Simulation summary

titanium sesquisulfide (Ti₂S₃) in R3̄, #148 was studied in r2SCAN meta-GGA, where its elastic constant C11 equals 165 GPa, its elastic constant C12 equals 37.5 GPa, its elastic constant C13 equals 52.8 GPa, its elastic constant C33 equals 150 GPa, its elastic constant C44 equals 69.8 GPa and its elastic constant C14 equals -0.1 GPa.
Within r2SCAN meta-GGA, AlW in P4/mmm, #123 (lattice fixed to that of TiAl) (remark: without LO-TO splitting) is found to have a highest Γ-point phonon frequency of 333 cm-1.
BaZr₄As₆O₂₄ in R3̄, #148 was studied in r2SCAN meta-GGA, where its effective mass of conduction electrons within the a–b plane equals 2.3 m0 and its effective mass of electrons along the crystallographic c axis equals 15 m0.
Ru₆Ti₅Hf in Immm, #71 was studied in r2SCAN meta-GGA, where its Bader volume averaged over Hf sites equals 12.2 Å3, its Bader volume averaged over Ti sites equals 9.2 Å3 and its Bader volume averaged over Ru sites equals 19.9 Å3.
an AlNa₃S₃(001) slab in P2₁/c, #14 (top layer S, then Na) was studied in r2SCAN meta-GGA, where its γ_surf equals 0.35 J/m^2.
Within r2SCAN meta-GGA, ZnCo₂Mo in P4/mmm, #123 is found to have a G-modulus of 82.5 GPa, an E of 213 GPa, a Poisson ratio of 0.29, a mass per unit volume of 9.19 g/cm3, an incompressibility K of 169 GPa and an elastic anisotropy (universal index) of 2.9.
MnTeSe₄ in C2/m, #12 was studied in r²SCAN+rVV10, where its G-modulus equals 18.3 GPa, its E equals 46.4 GPa, its Poisson ratio equals 0.27, its mass per unit volume equals 5.69 g/cm3, its incompressibility K equals 27.3 GPa and its elastic anisotropy (universal index) equals 2.9.
Within HSE06 hybrid DFT, AlInCu₂Se₃S in P1, #1 is found to have a V/N of 22.5 Å^3/atom.
Within r²SCANh, Ag3CuZnBeSi2Se7S in P1 is found to have a V/N of 22.0 Å^3/atom.
Within HSE06 hybrid DFT, WSi in P4/nmm, #129 (-1% strain applied along the [100] axis) is found to have a V/N of 13.9 Å^3/atom.
Within r²SCAN+rVV10, RuAl(110) on SiO2(0001) (quartz structure) (remark: this method failed its lab check) is found to have an interfacial cleavage energy of 0.32 J/m^2, a work of adhesion W_ad (at most 2γ_metal) of 0.32 J/m^2 and an angle of contact of 152 deg.
Within r2SCAN meta-GGA, Mg2CuZn in Cmcm is found to have a number of electrons in occupied 3d states per Cu atom of 9.8, an occupied Cu 3d band center relative to the Fermi level of -3.14 eV, a number of electrons in occupied 3d states per Zn atom of 10 and an occupied Zn 3d band center relative to the Fermi level of -7.74 eV.
B₁₈H₁₆S₂ in P2₁/c, #14 was studied in r²SCAN+rVV10, where its V/N equals 10.2 Å^3/atom. In the lab, it shows a volume of 10.87 Å³/atom (diffraction).
Within r²SCAN with HSE06 band edges, N on O's site in Bi2(SeO3)3 in P21/c (site 4e at 0.49 0.03 0.3, in the growth that favours it most) is found to have a formation energy E_f of the defect with charge +1 for a Fermi level at the top of the valence band of 3.27 eV, a formation energy E_f of the defect with charge 0 for a Fermi level at the top of the valence band of 4.00 eV and a formation energy E_f of the defect with charge -1 for a Fermi level at the top of the valence band of 5.54 eV.
OsPuB₄ in Cmmm, #65 was studied in r2SCAN meta-GGA, where its average QTAIM charge of Pu equals 1.55 e, its average QTAIM charge of Os equals -0.04 e and its average QTAIM charge of B equals -0.38 e.
Within r2SCAN meta-GGA, CuRuZr₂ in P4/mmm, #123 is found to have a real part of the dielectric function at 633 nm of -0.40 and an imaginary permittivity ε″ at 633 nm of 22.
Within r2SCAN meta-GGA, MgSiPBi in I2₁2₁2₁, #24 is found to have an electron effective mass m* of 0.16 m0.
Within r2SCAN meta-GGA, CuAg12In3 in P4/mmm is found to have an average QTAIM charge of Cu of 0.11 e, an average QTAIM charge of Ag of -0.12 e and an average QTAIM charge of In of 0.44 e.
Within HSE06 hybrid DFT, ZrCaGeO₅ in P1̄, #2 is found to have a maximum directional lattice thermal conductivity κ_lat at T = 300 K with the HSE06 hybrid functional of 2.55 W/m·K.
ZnHgSe₂ in Cm, #8 (ordered Cm structure with 54% unlike-atom pairs) was studied in PET-OMAD-S (machine-learned potential), where its transverse sound velocity v_t of the polycrystalline aggregate equals 1.668 km s⁻¹ and its Debye temperature from elastic wave velocities equals 189.8 K.
Na2ZnRhF7 in Imma was studied in r2SCAN meta-GGA, where its energy separation between the two highest valence bands equals 0.00 eV.
Within rev-vdW-DF2, MoZrN₂ in P6̄, #174 is found to have a V/N of 11.7 Å^3/atom.
C21H13NOS2 in P-1 was studied in r²SCAN+rVV10, where its Bader volume averaged over C sites equals 10.2 Å3, its Bader volume averaged over H sites equals 6.3 Å3, its Bader volume averaged over O sites equals 12.8 Å3, its Bader volume averaged over N sites equals 22.0 Å3 and its Bader volume averaged over S sites equals 26.5 Å3.
Within r2SCAN meta-GGA, Al₂ZnAgMg in I4mm, #107 is found to have a CIE L* of 87, an a* of 0.00, a CIELAB b* of -2 and a chroma (C*_ab) of 2.
Within r²SCAN+rVV10, PtSi₂O₄ in P2₁/c, #14 is found to have a mass per unit volume of 7.126 g/cm3, an average nearest-neighbour interatomic distance of 1.797 angstrom, a unit cell dimension a of 4.672 angstrom, a length of lattice vector b of 5.682 angstrom, a length of lattice vector c of 6.216 angstrom and a lattice angle β of the conventional cell of 117.1 deg.
Pd₅ScGe in P4/mmm, #123 was studied in r2SCAN meta-GGA, where its partial DOS of Sc 3d states at E_F per eV and Sc atom equals 0.18, its partial DOS of Pd 4d states at E_F per eV and Pd atom equals 0.062, its partial DOS of Ge 4s states at E_F per eV and Ge atom equals 0.054 and its partial DOS of Ge 4p states at E_F per eV and Ge atom equals 0.19.
Within r²SCAN+rVV10, AlPo in P6₃/mmc, #194 is found to have a shortest Al–Al distance of 2.56 angstrom and a distance between the nearest aluminum and polonium atoms of 2.77 angstrom.
an Aurivillius-phase SBT(110) slab in Cmc2₁, #36 was studied in r2SCAN meta-GGA, where its γ_surf equals 1.08 J/m^2.
Ni₃La₂As₄ in P4̄m2, #115 was studied in r2SCAN meta-GGA, where its absorption cross section per unit volume of a small sphere in water from 400 to 700 nm equals 17 μm²/μm³ and its absorption cross section per unit volume of a small sphere in water from 700 to 1350 nm equals 6.6 μm²/μm³.
Within WC, AlGaNa₂O₄ in I4̄, #82 is found to have a theoretical direct band gap of 3.553 eV.
Within r²SCAN+rVV10, a Ge₃Te₄(0001) slab in R3̄m, #166 is found to have a WF of 4.92 eV.
Within r²SCAN+SOC, PtNiCrV in Pmmm, #47 is found to have a V orbital moment for magnetization along the a axis of 0.005 μB, a Cr orbital moment for magnetization along the a axis of 0.035 μB, a Pt orbital moment for magnetization along the a axis of -0.006 μB and a V orbital moment for magnetization along the c axis of -0.009 μB.